{"compound": "Rb2SnO2", "space_group": "P212121", "method": "r2SCAN", "electron Frohlich coupling": 4.76, "electron polaron binding [meV]": 144, "hole Frohlich coupling": 5.24, "hole polaron binding [meV]": 160, "hole polaron mass [m_e]": 8.0, "mean longitudinal polar phonon [meV]": 28}
{"compound": "CuIn2PS2", "space_group": "I-4m2", "system": "electrons", "method": "r2SCAN + spin-orbit coupling", "remark": "The undoped crystal's own electrons and holes change the coefficient by 10 μV/K or more up to 10¹⁸ per cm³ at 600 K and up to 10¹⁹ at 900 K, and the second set's often at heavier doping and lower temperature too. Those values hang on the gap, and on giving electrons and holes the same relaxation time. r2SCAN usually makes a gap too narrow. HSE06 gives these bands a gap of 0.97 eV", "highest power factor over relaxation time (300 K) [×10¹⁰ W/(m K² s)]": 0.96, "highest power factor over relaxation time (600 K) [×10¹⁰ W/(m K² s)]": 2.9, "highest power factor over relaxation time (900 K) [×10¹⁰ W/(m K² s)]": 5.9}
{"compound": "LiPa3U3S8", "space_group": "R-3m, rhombohedral", "method": "HSE06", "computed band gap [eV]": 0.0}
{"compound": "AuSiF6", "space_group": "P-1", "method": "r2SCAN", "nearest neighbours (Si–F) [Å]": 1.64, "nearest neighbours (Au–F) [Å]": 2.13}
{"compound": "GdAlO3 perovskite", "space_group": "Pnma, orthorhombic", "method": "PBE", "volume [Å³ per atom]": 11, "experiment": "volume 10.38 Å³/atom (295 K, diffraction)"}
{"compound": "AuBiTe2", "space_group": "R-3m", "method": "HSE12", "density of states within about 0.2 eV of the Fermi level [states/eV per atom]": 0.220, "mean Fermi velocity [10⁵ m/s]": 8.474}
{"compound": "HgMn4S8", "space_group": "P-1, triclinic", "method": "HSE06", "computed band gap [eV]": 0.6}
{"compound": "MgSiP2", "space_group": "Pna21, orthorhombic", "system": "at T = 600 K", "method": "r2SCAN", "median free path (heat carriers) [nm]": 89, "median speed (heat carriers) [km/s]": 3.7, "median lifetime (heat carriers) [ps]": 19}
{"compound": "Cs2Pb(SeO3)2", "space_group": "R-3m, rhombohedral", "method": "HSE06", "computed least direct gap [eV]": 4.68, "computed band gap with spin-orbit coupling [eV]": 3.95, "computed least direct gap with spin-orbit coupling [eV]": 4.36}
{"compound": "Tm2OS2", "space_group": "P21/c, monoclinic", "method": "r2SCAN", "rms displacement at 298 K (Tm, a) [Å]": 0.075, "rms displacement at 298 K (Tm, b) [Å]": 0.072, "rms displacement at 298 K (Tm, c) [Å]": 0.074, "rms displacement at 298 K (O, a) [Å]": 0.076, "rms displacement at 298 K (O, b) [Å]": 0.075, "rms displacement at 298 K (O, c) [Å]": 0.076}
{"compound": "AgZn4Ga2", "space_group": "P1, triclinic", "method": "r2SCAN", "states at the Fermi level per eV per atom of its element (Ag 4d)": 0.043, "states at the Fermi level per eV per atom of its element (Zn 3d)": 0.008, "states at the Fermi level per eV per atom of its element (Ga 4s)": 0.072, "states at the Fermi level per eV per atom of its element (Ga 4p)": 0.37}
{"compound": "NbTiSSe3", "space_group": "P3m1, trigonal", "method": "HSE06+D3(BJ)", "computed band gap [eV]": 0.0}
{"compound": "Hf3MnFe2", "space_group": "P4/mmm, tetragonal", "method": "r2SCAN", "largest spin moment within a sphere [μB]": 2.90}
{"compound": "La2MgGeO6", "space_group": "R-3, rhombohedral", "system": "Au interstitial defect (Au_{i})", "method": "r2SCAN, against HSE06's band edges", "defect's donor level, below the conduction-band bottom [eV]": 2.22, "defect's acceptor level, above the valence-band top [eV]": 3.77, "defect's deepest level, from the nearer band edge [eV]": 2.22}
{"compound": "SnSe2", "space_group": "Fd-3m", "system": "holes", "method": "r2SCAN + spin-orbit coupling", "remark": "The undoped crystal's own electrons and holes change the coefficient by 10 μV/K or more up to 10¹⁹ per cm³ at 600 K and up to 10²⁰ at 900 K, and the second set's often at heavier doping and lower temperature too. Those values, of which some even have their sign reversed, hang on the gap, and on giving electrons and holes the same relaxation time. r2SCAN usually makes a gap too narrow. HSE06 gives these bands a gap of 0.92 eV", "Seebeck coefficient at 300 K (doping 1e+18 per cm³) [μV/K]": 712, "Seebeck coefficient at 300 K (doping 1e+19 per cm³) [μV/K]": 514, "Seebeck coefficient at 300 K (doping 1e+20 per cm³) [μV/K]": 317, "Seebeck coefficient at 300 K (doping 1e+21 per cm³) [μV/K]": 128}
{"compound": "Ta5Rh", "space_group": "C2/m", "method": "r2SCAN", "mean Bader basin volume (Ta) [Å³]": 16.7, "mean Bader basin volume (Rh) [Å³]": 19.6}
{"compound": "PoGa2S4", "space_group": "I4/m, tetragonal", "method": "PBEsol", "lowest optical phonon at the zone centre (negative if imaginary) [cm⁻¹]": 92.33, "mean electronic relative permittivity": 7.898, "long-wavelength refractive index (mean over directions)": 2.810, "birefringence (extraordinary less ordinary index)": -0.366}
{"compound": "hexagonal antiperovskite Ba3SbN", "system": "electrons", "method": "r2SCAN + spin-orbit coupling", "remark": "The undoped crystal's own electrons and holes change the coefficient by 10 μV/K or more up to 10¹⁸ per cm³ at 900 K, and the second set's often at heavier doping and lower temperature too. Those values hang on the gap, and on giving electrons and holes the same relaxation time. r2SCAN usually makes a gap too narrow. HSE06 gives these bands a gap of 1.30 eV", "highest power factor over relaxation time (300 K) [×10¹⁰ W/(m K² s)]": 6.1, "highest power factor over relaxation time (600 K) [×10¹⁰ W/(m K² s)]": 23, "highest power factor over relaxation time (900 K) [×10¹⁰ W/(m K² s)]": 44}
{"compound": "half-Heusler YNiBi", "method": "HSE06", "computed least direct gap [eV]": 1.30, "computed band gap with spin-orbit coupling [eV]": 0.17}
{"compound": "KIn2TiBr6", "space_group": "P-1", "method": "r2SCAN+U+rVV10", "band centre from the valence band top (filled shells, Ti 3d) [eV]": -2.41, "electrons per atom (filled shells, Br 4p)": 5.4, "band centre from the valence band top (filled shells, Br 4p) [eV]": -2.74}
{"compound": "Ba3WO6", "space_group": "C2/m", "system": "holes", "method": "HSE06 + spin-orbit coupling", "Seebeck coefficient at 600 K (doping 1e+18 per cm³) [μV/K]": 695, "Seebeck coefficient at 600 K (doping 1e+19 per cm³) [μV/K]": 497, "Seebeck coefficient at 600 K (doping 1e+20 per cm³) [μV/K]": 304, "Seebeck coefficient at 600 K (doping 1e+21 per cm³) [μV/K]": 147}
{"compound": "Ca3MgTe4", "space_group": "P-43m, cubic", "method": "r2SCAN", "mean lattice thermal conductivity at 300 K [W/(m K)]": 2.692, "mean lattice thermal conductivity at 300 K with a single isotope of each element [W/(m K)]": 2.737}
{"compound": "LuNiO3", "space_group": "Imma, orthorhombic", "method": "HSE06", "computed gap of one spin [eV]": 3.80}
{"compound": "TaCr2 on AlN(000-1)", "method": "r2SCAN", "interface energy [J/m²]": 2.86}
{"compound": "NaAlCrF6", "space_group": "Imma, orthorhombic", "method": "r2SCAN+U", "Curie Weiss temperature [K]": 27}
{"compound": "w-BN", "space_group": "P63mc, hexagonal", "method": "r2SCAN", "energy above hull [meV/atom]": 78, "cohesive energy [eV/atom]": 6.79, "density [g/cm³]": 3.49, "experiment": "density 3.48 g/cm³ (wurtzite, 300 K); BN (phase not stated): cohesive energy 309 kcal/mol"}
{"compound": "ordered MgTe0.5Se0.5", "space_group": "I-42d, tetragonal", "system": "N-for-Se substitution (N_{Se}), at the allowed chemical potentials that minimize its formation energy", "method": "r2SCAN+rVV10 with HSE06 band edges", "remark": "further charges may be stable", "formation energy with Fermi level in mid gap [eV]": 1.19}
{"compound": "ordered GaSb0.5P0.5", "space_group": "P-4m2, tetragonal", "method": "r2SCAN+rVV10 and r2SCAN", "remark": "signs depend on the cell's orientation", "piezoelectric strain coefficient (d15) [pC/N]": -4.9, "piezoelectric strain coefficient (d31) [pC/N]": -2.0}
{"compound": "C11H17ClO3Pd", "space_group": "P-1, triclinic", "method": "r2SCAN+rVV10 shifted to the HSE06 gap", "onset of direct absorption at 1 per μm [eV]": 3.82, "computed onset above band gap [eV]": 0.20, "onset of direct absorption at 10 per μm [eV]": 4.37, "direct absorption at 589 nm [per μm]": 0.00, "efficiency of an ideal solar cell 0.5 μm thick by direct absorption [%]": 0.4}
{"compound": "BiScTe3", "space_group": "R3m, rhombohedral", "system": "vanadium-for-Sc substitution", "method": "r2SCAN+rVV10 with HSE06 band edges", "zero phonon line (electron capture at charge 0) [eV]": 1.05, "relaxation energy (electron capture at charge 0) [eV]": 0.14, "mean phonon energy (electron capture at charge 0) [meV]": 20, "lower bound on the Huang Rhys factor (electron capture at charge 0)": 7.3, "classical barrier to nonradiative capture (electron capture at charge 0) [eV]": 1.44, "emission peak if radiative (electron capture at charge 0) [eV]": 0.91}
{"compound": "AgPF4", "space_group": "P4/mmm, tetragonal", "method": "PBEsol", "remark": "without LO-TO splitting", "highest zone-center phonon [cm⁻¹]": 414}
{"compound": "interstitial Na at the SiO2/Si(001) interface, model with a dimer", "system": "1.69·10¹⁴ at./cm²", "method": "r2SCAN", "remark": "an idealized interface; this method failed its lab check", "segregation energy (from the interior of Si) [eV]": -2.93}